DFT results

BiCdO$_{2}$I (Cmcm) was studied in r2SCAN+rVV10, where its magnetic moment equals 0.00 μB per atom.

ullmannite-type PdSbS was studied in PET-OMAD-S (machine-learned potential), where its bulk modulus equals 98 GPa.

Within HSE06, CsHgSeF (C2/m) is found to have a calculated least direct gap of 3.25 eV, a density of 4.90 g/cm³ and an energy above competing phases of 74 meV/atom.

Within LDA, zirconium(IV) oxide (ZrO$_{2}$) (Pbcn) is found to have a hole mass (harmonic mean over directions) of 2.454 m_e.

Ca2Fe3O7 (P-1) (double counting: following, kelvin: 600) was studied in PBEsol+DMFT at 600 K, paramagnetic, where its gap of the paramagnet by DMFT equals 0.9 eV, its paramagnet's largest lasting local moment along one axis by DMFT equals 4.7 μB and its largest instantaneous local moment along one axis by DMFT equals 4.72 μB.

Within PBEsol, face-centered cubic hafnium metal is found to have a volume of 21.6 Å³ per atom. Measurements on Hf (P63/mmc) find a volume of 22.38 Å³/atom (diffraction).

Within r²SCAN, B2 IrAl (-1% biaxial strain in the (001) plane) is found to have a density of states within about 0.2 eV of the Fermi level of 0.253 states/eV per atom, a Drude plasma energy (mean over directions) of 4.370 eV, a Drude plasma energy (in the basal plane) of 4.184 eV, a Drude plasma energy (along c) of 4.721 eV, a resistivity times mean free path, ρλ (mean over directions) of 22.74 10⁻¹⁶ Ω m² and a resistivity times mean free path, ρλ (in the basal plane) of 27.47 10⁻¹⁶ Ω m².

Within r²SCAN, Ba$_{2}$Ca$_{3}$Mg (P6$_{3}$/mmc) is found to have a volume of 47.8 Å³ per atom.